We ran r²SCAN + spin-orbit coupling on monoclinic BiZnO2F (P21/m) and found that its valence-band spin splitting Δ_v is 0.00 meV, its α (VB spin splitting) is 0.00 eV Å, its conduction-band spin splitting is 0.00 meV and its linear spin-splitting coefficient of the conduction band is 0.00 eV Å.

When an aluminum vacancy defect (VAl) in tetragonal Ag2GaAlSe4 (I-4) is calculated with r²SCAN+rVV10 with HSE06 band edges, the (0/+1) donor level above the valence band is 0.27 eV and the (0/+1) donor level below the conduction band is 1.62 eV.

We ran PBEsol+SOC on hexagonal Ni3Fe (P63/mmc) and found that its magnetization M is 1.2 Bohr magnetons per atom. Measurements on Ni3Fe (Pm-3m) find a saturation moment per atom of 1.183 μB (magnetic induction).

We ran HSE06 + spin-orbit coupling on BaYAgTe3 (Cmcm) and found that its intrinsic S at 600 K is 88 μV/K and its intrinsic S at 900 K is 28 μV/K.

We ran BLYP on tetragonal Sc2AuIn (P4/mmm) and found that its C33 is 91.80 GPa, its C44 is 37.42 GPa, its Voigt-Reuss-Hill Poisson ratio ν_VRH is 0.320, its aggregate compressional wave velocity V_P is 3.854 km s⁻¹, its transverse elastic wave velocity in the polycrystal is 1.984 km s⁻¹ and its Debye characteristic temperature from elastic data is 235.6 K.

When orthorhombic ScNbAs (Pnma) is calculated with r2SCAN, the unsigned quadrupole coupling constant (QCC) of Nb is 24.8 MHz, the position of the highest-frequency peak in the niobium NQR spectrum is 4.11 MHz, the principal component of the electric field gradient at the arsenic site is 4.71 ×10²¹ V/m², the asymmetry parameter η of the As EFG tensor is 0.08, the unsigned quadrupole coupling constant (QCC) of As is 35.4 MHz and the position of the highest-frequency peak in the arsenic NQR spectrum is 17.7 MHz.

When triclinic C18H14MnN8O4 (P-1) is calculated with r²SCAN+rVV10 shifted to the HSE06 gap, the direct absorption onset at α = 1 μm⁻¹ is 3.99 eV, the calculated absorption threshold measured from the band-gap energy is 0.35 eV, the direct absorption onset at α = 10 μm⁻¹ is 4.55 eV, the α_dir(589 nm) is 0.00 per μm and the ideal PCE at 0.5 μm absorber thickness (direct transitions only) is 0.1 %.

We ran PBEsol on GeSiO4 (P-421m) (+1.6% biaxial strain in the (001) plane, other dimensions held) and found that its harmonic mean of the directional hole effective masses is 1.331 m0, its strain energy is 6.719 meV atom⁻¹ and its mean biaxial stress (tension positive) is 7.784 GPa.